Calculated properties

At the DD-r2SCANH level, KAgO2 [C2/c, No. 15] (+1.5% biaxial strain in the (001) plane, other dimensions held) shows a calculated bandgap of 4.0 eV.
At the r2SCANh level, Ti4Ta2O13 [Ima2, No. 46] shows a calculated bandgap of 3.4 eV.
According to GGA-PBEsol, a (110)-oriented film of Ti3Co2Cu (about 8 Å thick, with Ir for the outermost Co) has a calculated bandgap of 0.0 eV.
According to MS0, CaTaO3 [I4/mcm, No. 140] has a calculated bandgap of 0.0 eV.
At the PBE0 level, CuFeS2 (copper iron sulfide) [I-42d, No. 122] shows a calculated bandgap of 2.3 eV. Experimentally, CuFeS2 (I-42d) has a band gap of 0.53 eV.
At the r2SCANh level, LaNb2O6 [Pmma] shows a calculated bandgap of 0.0 eV.
At the HISS level, Cd4Zn3S5Te2 [R3m, No. 160] (-1% biaxial strain in the (0001) plane) shows a calculated bandgap of 0.7 eV.
According to HSE, ZnGaON [Pmn21, No. 31] has a calculated bandgap of 2.7 eV.
According to HSE, LuOCl (lutetium oxychloride) [R-3m, No. 166] has a calculated bandgap of 6.1 eV.
According to HSE, Cs2KMoCl6 [Fm-3m, No. 225] has a calculated bandgap of 3.6 eV.
According to optB88-vdW, HfScIr2 [P42/mmc, No. 131] (+3.6% uniaxial strain along [100]) has a calculated bandgap of 0.0 eV.
According to r²SCAN, Sr3MnFeO7 [Cmcm] (remark: not the ground state) has a calculated bandgap of 0.0 eV.
According to r2SCAN+rVV10, Cu2MgSiSe3S [Cm, No. 8] has a calculated bandgap of 1.5 eV.
According to HSE, a (100) slab of Cs2PtF4Cl2 [I4/mmm, No. 139] (7.0 Å film) has a calculated bandgap of 3.9 eV.
According to r²SCAN, TlV2TeO8 [C2/m, No. 12] has a calculated bandgap of 0.0 eV.
At the HSE level, LaCuF5 [C2/c, No. 15] shows a calculated bandgap of 4.8 eV.
At the r²SCAN level, Al2Te2Se [Cc] shows a calculated bandgap of 2.6 eV.
According to HSE, In2AlAsSb2 [P3m1, No. 156] (-1% biaxial strain in the (0001) plane) has a calculated bandgap of 0.2 eV.
At the HSE level, Ta2NbMoP4 [P3m1, No. 156] shows a calculated bandgap of 0.0 eV.
At the r²SCAN level, Ga7P5As2 [R3m, No. 160] (on the lattice of Al7P5As2) shows a calculated bandgap of 1.5 eV.
According to HSE, FeNiF6 [R-3, No. 148] (at 4 GPa) (remark: doubtful: the run may have ended in a false, metastable or unconverged electronic or spin state) has a calculated bandgap of 0.0 eV.
At the HSE level, RbBa2Cl5 [Immm, No. 71] shows a calculated bandgap of 5.8 eV.
At the an optimally tuned hybrid with spin-orbit coupling level, kesterite Cu2BeSnSe4 shows a calculated bandgap of 1.2 eV.
According to HSEsol, La2PbSnO6 [R-3, No. 148] has a calculated bandgap of 3.3 eV.
According to r²SCAN, ferroelectric Pb5Al3F19 has a calculated bandgap of 5.7 eV.
At the HSE level, LiTl4F5 [I4/m] shows a calculated bandgap of 3.0 eV.
At the HSE level, Sr2Sc2O5 [P4/mmm, No. 123] (-2.25% biaxial strain in the (100) plane, other dimensions held) shows a calculated bandgap of 3.6 eV.
At the HSE level, Ti3AlC [Pm-3m, No. 221] (+1.2% biaxial strain in the (001) plane) shows a calculated bandgap of 0.0 eV.
At the DD-PBE0 level, alpha-lead(II) oxide (+3% uniaxial strain along [001]) shows a calculated bandgap of 2.1 eV. Measurements on unstrained PbO (α-PbO litharge, tetragonal, P4/nmm) find a band gap of 1.92 eV.
According to r²SCAN, Sc3CuGa2 [P-3m1, No. 164] has a calculated bandgap of 0.0 eV.
According to HSE, BaPuO4(OH)·H2O [P-1] has a calculated bandgap of 3.6 eV.
At the MGGAC level, TiS3 (titanium trisulfide) [P21/m, No. 11] shows a calculated bandgap of 0.7 eV. Experimentally, it has a band gap of 1.3 eV.